According to r2SCAN, HfNiAs (R3m, rhombohedral) has an energy of formation of -0.81 eV per atom.

According to HSE06, KGaSnSi4P2 (P3m1, trigonal) has a computed least direct gap of 0.66 eV.

According to HSE06, TiZrSb (I4mm) has a computed band gap of 0.00 eV.

According to LDA, carbon disulphide (Cmce, orthorhombic) (under 6 GPa pressure) (remark: without LO-TO splitting) has a top optical phonon of 1541 cm⁻¹. In experiments on CS2 (Cmce) at ambient pressure, the highest zone-centre phonon is 1530 cm⁻¹ (ATR infrared).

According to CHGNet 0.3.0 (machine-learned potential), CuAgCoBr4 (I-4, tetragonal) (+3% uniaxial deformation along [110]) has a lowest optical phonon at the zone centre (negative if imaginary) of 26.26 cm⁻¹.

At the r2SCAN level, Y2Si3O3N4 (P-42_1m, tetragonal) shows an electron Frohlich coupling of 2.06, an electron polaron binding of 141 meV, an electron polaron mass of 1.1 m_e, a hole Frohlich coupling of 3.30, a hole polaron binding of 229 meV and a hole polaron mass of 3.7 m_e.

According to HSE06, schneiderhöhnite (Fe4As5O13) (remark: not the ground state; doubtful: the result may owe much to the strain of another method's geometry) has a computed band gap of 0.87 eV.

At the r2SCAN+rVV10 level, NaBaSb (P-62m) shows an electron density of states mass of 0.46 m_e, an effective density of conduction states at 300 K of 7.8e+18 per cm³, a distance to the next conduction band of 0.47 eV, a hole mass of 0.36 m_e, a hole density of states mass of 0.46 m_e and an effective density of valence states at 300 K of 7.9e+18 per cm³.

At the r2SCAN+rVV10 with HSE06 band edges level, a molybdenum-on-tungsten antisite defect in WMoSe4 (Cmm2, orthorhombic) (at the allowed chemical potentials that minimize its formation energy) shows a formation energy with Fermi level in mid gap of -0.03 eV.

At the r2SCAN level, a statistically disordered mixed crystal of ScxIn1−xNbO4 (x = 0.65) (P2/c, monoclinic) shows an energy of formation of -3.06 eV per atom.

According to r2SCAN, Ti5Ru6Sb (Immm) has a colour CIELAB (L*) of 80, a colour CIELAB (a*) of -1, a colour CIELAB (b*) of -2 and a colour CIELAB (C*) of 3.

According to r2SCAN, Ag2CrF8 (P-1) (remark: has imaginary modes) has a most imaginary phonon frequency of -41 cm-1.